DFT results

BaCoGa3 (space group Pm-3m); DFT-r2SCAN; N_5d(E_F) of Ba in states/(eV·Ba atom): 0.19; N_3d(E_F) of Co in states/(eV·Co atom): 0.42; N_4s(E_F) of Ga in states/(eV·Ga atom): 0.008; N_4p(E_F) of Ga in states/(eV·Ga atom): 0.13
Ba2Cd2Sb3 (space group C2/m, No. 12); r²SCAN+rVV10; average Bader volume of Ba: 29.0 Å^3; average Bader volume of Cd: 25.0 Å^3; average Bader volume of Sb: 42.8 Å^3
Al2O3 (space group C2/m); DFT-r2SCAN; formation energy from the elements: -3.2 eV atom⁻¹; vs measured: Al2O3 (phase not stated): formation enthalpy = -3.474 eV/atom (298.15 K)
Sr2GeO4 (space group P2_1/m, No. 11); DFT-r2SCAN; Pugh's ratio B/G: 3.00; longitudinal sound velocity: 4.39 km s⁻¹; shear sound velocity: 2.11 km s⁻¹; average sound speed v_avg: 2.37 km s⁻¹; Debye temperature θ_D: 281 K; theoretical minimum κ_L: 0.76 W/mK
Rb2PaWO6 (space group Fm-3m, No. 225); DFT-r2SCAN; N_6d(E_F) of Pa in states/(eV·Pa atom): 0.27; N_5f(E_F) of Pa in states/(eV·Pa atom): 1.52; N_5d(E_F) of W in states/(eV·W atom): 2.12; N_2p(E_F) of O in states/(eV·O atom): 0.090
amorphous S-Sb-Ge (36 at.% Sb and 22 at.% Ge, balance S); r²SCAN+rVV10 (remark: a learned potential made the glass; its conductivities tend to be high); k_min(300 K) in the Cahill-Pohl model: 0.36 W/mK; high-temperature limit of the Cahill-Pohl minimum thermal conductivity: 0.36 W/mK; longitudinal sound velocity: 2.83 km s⁻¹; shear-wave velocity V_S: 1.57 km s⁻¹
HP-clinoenstatite MgSiO3, O vacancy defect, Wyckoff site 8f, x = 0.12, y = 0.27, z = 0.13, optimal growth conditions for forming this defect; r²SCAN with HSE06 band edges (remark: further charges may be stable); formation energy with the Fermi level at midgap: 1.55 eV
BaFe2Se4 (space group I4/m, No. 87); r²SCAN shifted to the HSE06 gap; computed blueshift of the absorption onset from the bandgap: 0.37 eV; threshold energy for direct absorption of 10 per micrometer: 2.30 eV; 589 nm absorption coefficient due to k-conserving transitions: 0.00 per μm; ideal solar cell efficiency for a 0.5 μm thick absorber with direct absorption only: 13.9 %
K2SrP4O12 (space group I-4), at 300 K; DFT-r2SCAN; cubic anharmonic force as a percentage of the harmonic force at classical thermal displacements: 14; percent 4-phonon contribution to τ⁻¹ of heat-carrying phonons: 13; percent of lattice heat conduction due to interband phonon tunneling: 23
YVSi (space group P4/nmm, No. 129); DFT-r2SCAN; saturation magnetisation μ_0M_s: 0.12 T; spin polarization at E_F: 35 %
NbMo3CN (space group Imm2, No. 44); DFT-PBEsol; N(E) within ~0.2 eV of E_F: 0.419 states/eV per atom; G_VRH: 165.9 GPa; Hill-averaged Young's modulus: 418.3 GPa; intraband plasma frequency ω_p (isotropic average): 3.571 eV; orientation-averaged ρλ product: 17.21 10⁻¹⁶ Ω m²; polycrystalline Poisson's ratio ν (Hill average): 0.260
Rb2Cu3RhF12 (space group R-3m, No. 166); DFT-HSE06; computed lowest direct bandgap: 1.36 eV
Cu2MgSiSe3S (space group Cm, No. 8), p-type transport; r²SCAN+SOC; maximum S²σ/τ at 300 K: 18 ×10¹⁰ W/(m K² s); maximum S²σ/τ at 600 K: 50 ×10¹⁰ W/(m K² s); maximum S²σ/τ at 900 K: 70 ×10¹⁰ W/(m K² s)
NaNbS2 (space group P63/mmc); DFT-r2SCAN; magnetization M: 0.0 μB/atom
Ta2NbRu (space group P4/mmm); DFT-r2SCAN; computed electronic band gap E_g with SOC included: 0.00 eV
Pd2RhSb (space group F-43m, No. 216); DFT-r2SCAN; electron occupation of the 5p subshell per antimony atom: 3.2; centre of gravity of the occupied Sb 5p states with respect to the Fermi energy: -4.79 eV
La4PtSe3 (space group Cmmm, No. 65), -1% [010] uniaxial strain; vdW-DF; N(E) within ~0.2 eV of E_F: 0.768 states/eV per atom
ZrMn2 (space group P6_3/mmc, No. 194); DFT-r2SCAN; magnetization M: 0.0 μB/atom
LiZrNO (space group P-6m2, No. 187); rMS-RPBEl; CBM effective mass: 0.52 m_0
P-6m2 WN(10-10) on top of Pnma AlO2H(100); r²SCAN+rVV10; shortest film–substrate distance: 2.12 angstrom; interfacial dipole: 1.92 eV
NaZr2(PO4)3 (space group R-3c); r²SCAN+rVV10; atomic volume: 14 Å³ per atom; vs measured: volume = 14.15 Å³/atom (diffraction)
La2InSn (space group Amm2, No. 38); DFT-r2SCAN; formation energy from the elements: -0.8 eV atom⁻¹
B2 TbTl; DFT-r2SCAN; rigidity modulus: 19.7 GPa; E: 53.3 GPa; ν: 0.35; mass density: 11.2 g/cm^3; bulk modulus under hydrostatic loading: 61.0 GPa; universal anisotropy index (5G_V/G_R + K_V/K_R − 6): 3.2
ordered WS1.5Te0.5 (space group C2/m, No. 12); r²SCAN+D3(BJ); atomic volume: 20 Å³ per atom